crystal & space group & lab value & functional & remark & formation energy [eV/atom] \\
\hline
LaMnNbO$_6$Sr & Pc, #7 & - & r2SCAN+U & - & -3.20 \\
AlGaHfTi & Pmmm, #47 & - & hybrid DFT (HSE06) & - & -0.44 \\
RhSbSr & P6$_3$/mmc, #194 & - & r2SCAN+rVV10 & - & -0.78 \\
Ni$_2$P$_2$Y & I4/mmm, #139 & - & DFT (r2SCAN) & - & -1.09 \\
AgInPt$_2$ & Cmmm, #65 & - & DFT (r2SCAN) & - & -0.32 \\
SnF4 & I4/mmm & formation enthalpy -1171 kJ/mol & RPBE & it relaxed far from the starting structure & -2.28 \\
Ca$_4$InZn & C2/c, #15 & - & DFT (r2SCAN) & - & -0.28 \\
Al$_5$Mn$_3$ & I4/mmm, #139 & - & DFT (r2SCAN) & - & -0.28 \\
MoNb$_5$Sn$_2$ & P$\bar{4}$m2, #115 & - & DFT (r2SCAN) & - & -0.21 \\
As$_2$GeSb$_2$SiZn$_2$ & C2, #5 & - & PBEsol+SOC & doubtful: it includes the strain energy of another functional's geometry & -0.02 \\
scandium aluminate & P$\bar{6}$m2, #187 & - & DFT (r2SCAN) & - & -3.53 \\
HfS$_4$V & P$\bar{3}$m1, #164 & - & rMS-RPBEl & doubtful: it includes the strain energy of another functional's geometry & -1.07 \\
orthorhombic zinc germanium nitride & Pna2$_1$, #33 & - & r2SCAN+rVV10 & - & -0.40 \\
Co4GaAl3 & Pmmm & - & DFT (r2SCAN) & - & -0.45 \\
As$_2$LaNiPd & P4/nmm, #129 & - & DFT (r2SCAN) & - & -1.01 \\
Sr2ZrGeO6 & Fm-3m & - & PBE0 & - & -2.90 \\